Experimental results

Researchers measured ScAlO3 (Pnma, 20 atoms per cell, 293 K, diffraction) and found that its conventional cell volume is 185.9 Å³, or 9.30 Å³ per atom.
Researchers measured TiSe2 (CdI2 type, P-3m1, 3 atoms per cell) and found that its conventional cell volume is 65.39 Å³, or 21.80 Å³ per atom.
Researchers measured Na3CoO3 (P-1, 14 atoms per cell, diffraction) and found that its conventional cell volume is 192.9 Å³, or 13.78 Å³ per atom.
Researchers measured CaSiPt (Pnma, Z = 4, single crystal, single-crystal diffraction) and found that its conventional cell volume is 223.1 Å³, or 18.59 Å³ per atom.
Researchers measured Fe3P2H8O12 (P21/c, Z = 2, 4 K, diffraction) and found that its conventional cell volume is 446 Å³, or 8.92 Å³ per atom.
When ThMg2 (α, MgNi2 type, P63/mmc, Z = 8) is measured, the conventional cell volume is 630 Å³, or 26.25 Å³ per atom.
Researchers measured TiCl3 (C2/c, 32 atoms per cell, diffraction) and found that its conventional cell volume is 750.6 Å³, or 23.45 Å³ per atom.
When Y(Al2Fe)4 (I4/mmm, 26 atoms per cell, single crystal, single-crystal X-ray diffraction) is measured, the conventional cell volume is 386.8 Å³, or 14.88 Å³ per atom.
Researchers measured C12H14MgN4O10 (P-1, Z = 1, 292 K, diffraction) and found that its conventional cell volume is 389.9 Å³, or 9.51 Å³ per atom.
When FeS (troilite, P-62c, 24 atoms per cell) is measured, the conventional cell volume is 360.2 Å³, or 15.01 Å³ per atom.
Researchers measured LuS (Fm-3m, 8 atoms per cell, diffraction) and found that its conventional cell volume is 153 Å³, or 19.12 Å³ per atom.
When Fe3PO4O3 (rhombohedral, hexagonal setting, R3m, hexagonal axes, Z = 3, 100 K, synchrotron X-ray powder diffraction) is measured, the conventional cell volume is 379.7 Å³, or 11.51 Å³ per atom.
Researchers measured BaTiO3 (P4mm, 5 atoms per cell, neutron powder diffraction) and found that its conventional cell volume is 64.35 Å³, or 12.87 Å³ per atom.
Researchers measured YNi3 (R-3m, hexagonal axes, Z = 9, polycrystal, powder XRD) and found that its conventional cell volume is 524.7 Å³, or 14.57 Å³ per atom.
When Co2AlNb (L2_1 (Heusler), Fm-3m, Z = 4) is measured, the conventional cell volume is 210.2 Å³, or 13.14 Å³ per atom.
Researchers measured ThOF2 (LaF3 type (tysonite), P63/mmc, Z = 2) and found that its conventional cell volume is 103.6 Å³, or 12.95 Å³ per atom.
Researchers measured Li4SnSe4O13 (P212121, Z = 4, 173 K, diffraction) and found that its conventional cell volume is 2204 Å³, or 25.04 Å³ per atom.
When Be2Ti (C15, Fd-3m, 24 atoms per cell) is measured, the conventional cell volume is 268.7 Å³, or 11.20 Å³ per atom.
Researchers measured Zn(InSe2)2 (I-42m, 14 atoms per cell, powder X-ray diffraction) and found that its conventional cell volume is 372.5 Å³, or 26.61 Å³ per atom.
Researchers measured TlBr (CsCl type, Pm-3m, Z = 1, 298 K) and found that its conventional cell volume is 62.57 Å³, or 31.29 Å³ per atom.
Researchers measured CePdIn4 (Cmcm, Z = 4, single crystal, single-crystal X-ray diffraction) and found that its conventional cell volume is 558.6 Å³, or 23.28 Å³ per atom.
When ZrAu4 (Pnma, Z = 4) is measured, the conventional cell volume is 346.7 Å³, or 17.33 Å³ per atom.
Researchers measured CaH8C2S2N2O4 (P3221, Z = 3, 293 K, diffraction) and found that its conventional cell volume is 694.7 Å³, or 12.19 Å³ per atom.
When NaTaO3 (E2_1 (perovskite type), Pm-3m, Z = 1) is measured, the conventional cell volume is 58.86 Å³, or 11.77 Å³ per atom.
Researchers measured Ni2P (Fe2P type, P-62m, Z = 3, 915 degrees noted beside entry) and found that its conventional cell volume is 100.8 Å³, or 11.20 Å³ per atom.
Researchers measured ZnTiO3 (LiNbO3 type, R3c, hexagonal axes, 30 atoms per cell) and found that its conventional cell volume is 308.3 Å³, or 10.28 Å³ per atom.
Researchers measured B (α-rhombohedral, R-3m, hexagonal axes, 36 atoms per cell) and found that its conventional cell volume is 262.2 Å³, or 7.28 Å³ per atom.
When InP (zincblende, F-43m, Z = 4, 80 K) is measured, the conventional cell volume is 201.8 Å³, or 25.23 Å³ per atom.
Researchers measured C (graphite, P63/mmc, 4 atoms per cell) and found that its conventional cell volume is 35.13 Å³, or 8.78 Å³ per atom.
When NbSe2 (R3m, hexagonal axes, 9 atoms per cell, diffraction) is measured, the conventional cell volume is 194.6 Å³, or 21.62 Å³ per atom.
When SmN (Fm-3m, Z = 4, powder X-ray diffraction) is measured, the conventional cell volume is 128.6 Å³, or 16.08 Å³ per atom.
When C9H11 (P-1, 80 atoms per cell, 100 K, diffraction) is measured, the conventional cell volume is 663 Å³, or 8.29 Å³ per atom.